Simulation summary

Crystal	Space group	Case	Theory	Remark	Result	experiment
orthorhombic CdCs$_2$Se$_2$	Ibam	-	r2SCAN+rVV10	-	enthalpy of formation -1.23 eV atom⁻¹	-
InAl2N3	P3m1	-	DFT-r2SCAN	-	atomic volume 12.1 Å^3/atom	-
diamond (C)	-	-2% biaxial strain in the (001) plane	HSE06@PBE	-	calculated bandgap 5.02 eV	unstrained C (diamond, Fd-3m): band gap = 5.48 eV (CVD)
hexagonal CuRu	P-6m2	-	PET-MAD-S 1.6 (machine-learned potential)	without LO-TO splitting	highest-frequency Γ mode without LO–TO splitting 244 cm^-1	-
trigonal ordered Cd$_{0.5}$Zn$_{0.5}$S	P3m1	-	DFT (LDA)	-	calculated bandgap 1.16 eV	-
trigonal AgBr$_2$K	P-3m1	-	DFT (LDA)	doubtful: it includes the strain energy of another functional's geometry	enthalpy of formation -1.16 eV atom⁻¹	-
L12 YPt3	Pm-3m	+2% biaxial strain in the (001) plane, other dimensions held	DFT-PBEsol	-	lowest ω$_{opt}$(Γ) (< 0 if imaginary) 107.2 cm^-1; ab-plane electron-phonon resistivity at 300 K 16.93 micro-ohm cm; c-axis electron-phonon resistivity at 300 K 16.61 micro-ohm cm; EPC constant λ 0.301; average distance an electron travels between collisions at 300 K 9.192 nm	-
hcp Al	-	-	DFT-r2SCAN	-	density of states within about 0.4 eV of the Fermi energy 0.381 states/eV per atom; direction-averaged Drude plasma frequency 12.75 eV; intraband plasma frequency ω$_p$ (E ∥ ab) 12.47 eV; c-axis Drude plasma frequency 13.29 eV; orientationally averaged ρλ figure of merit 4.931 10⁻¹⁶ Ω m²; in-plane ρ$_0$ × λ (⊥ c) 5.142 10⁻¹⁶ Ω m²	Al (Fm-3m): plasma energy = 14.98 eV, plasma energy = 12.5 eV (by fitting optical data), plasma energy = 15.1 eV (Drude plasma energy), product of resistivity and mean free path = 7.6 10⁻¹⁶ Ω m² (single crystal, by Fuchs' model, residual resistivity against thickness)
orthorhombic AuCsTe	Pmma	-	r2SCAN+rVV10	-	atomic volume 38.9 Å^3/atom	volume = 39.55 Å³/atom (diffraction)
orthorhombic LaS$_6$TlZr	Pmmm	-	r2SCAN+rVV10	-	ρ 4.78 g/cm^3; E$_{compound}$ − E$_{competing}$ phases 74 meV/atom; cohesive energy E$_c$ 4.82 eV atom⁻¹	-
hexagonal Ga$_2$Y	P6/mmm	-	DFT-PBE	-	atomic volume 21.2 Å^3/atom	volume = 21.10 Å³/atom (diffraction)
Ag2PdO4	P42/mmc	no spin	DFT-PBE	-	ρ 6.79 g/cm^3; cohesive energy E$_c$ 3.15 eV atom⁻¹; DOS at the Fermi level 0.21 per eV per atom	-